DFT results

crystal; symmetry; system; method; remark; result; experiment
PdFe2Sr3O9; P-3m1, trigonal; -; r2SCAN+U; -; mean imaginary part of the interband dielectric function from 800 to 2500 nm 14; -
Sn2CsAs3; P-4m2, tetragonal; -; HSE06; -; volume per atom 32.0 A^3/atom; -
ZrTi2AgN; P4/mmm; +2% uniaxial strain along [110], other dimensions held; PET-OMAD-S (machine-learned potential); -; lowest optical phonon frequency at Γ (imaginary shown as negative) 118.4 cm-1; -
GaZnAsS; R3m, rhombohedral; O_As center; HSE06; -; "trap level E_t − E_v (+/-) 1.50 eV; trap depth E_c − E_t (+/-) 0.42 eV"; -
In2Ag2SeS3; Pm, monoclinic; -; LAK; doubtful: it includes the strain energy of another functional's geometry; heat of formation -0.60 eV per atom; -
CdHgSTe; R3m, rhombohedral; +2% biaxial strain in the (0001) plane; r2SCAN; -; "cell parameter a 4.510 angstrom; cell parameter along the c axis 21.28 angstrom; D_calc 6.279 g cm⁻³; average nearest-neighbor distance 2.642 angstrom; min. Hg–1NN distance 2.695 angstrom; largest Hg–ligand distance in the first coordination shell 2.826 angstrom"; -
rhombohedral tetraaluminium tricarbide; -; -; PBEsol, with the gap widened to HSE06's; -; "ion-clamped dielectric constant (E_g increased to the HSE06 value) 7.1; static dielectric constant with the band gap corrected to the HSE06 value 15.8"; -
InMg2AgS4; I-42m, tetragonal; positive charge carriers (holes); r2SCAN+SOC; -; "maximum PF/τ at 300 K 27 ×10¹⁰ W/(m K² s); maximum PF/τ at 600 K 43 ×10¹⁰ W/(m K² s); maximum PF/τ at 900 K 44 ×10¹⁰ W/(m K² s)"; -
NiCo3Ti4; R-3m, rhombohedral; -; r2SCAN; -; "volume magnetization μ_0M 0.13 T; DOS spin polarization at E_F 49 %"; -
Cs3ZnBr5; I4/mcm; -; r2SCAN+rVV10 shifted to the HSE06 gap; -; "zero-frequency electronic refractive index 1.73; electronic contribution to the dielectric constant 2.99; refractive index at 589 nm 1.76; long-wavelength refractive-index anisotropy 0.000; birefringence at 589 nm 0.000; Abbe number V_d 36"; refractive index 1.686 (at 589 nm, greatest principal value)
Ru2InSn; Fm-3m; 119Sn Mössbauer spectrum; r2SCAN; -; "Sn IS vs. CaSnO3 or SnO2 1.20 mm/s; nuclear quadrupole splitting of Sn 0.00 mm/s"; -
Cs2CdU3S8; R3m; -; r2SCAN+rVV10; -; electron effective mass m* 2.80 mₑ; -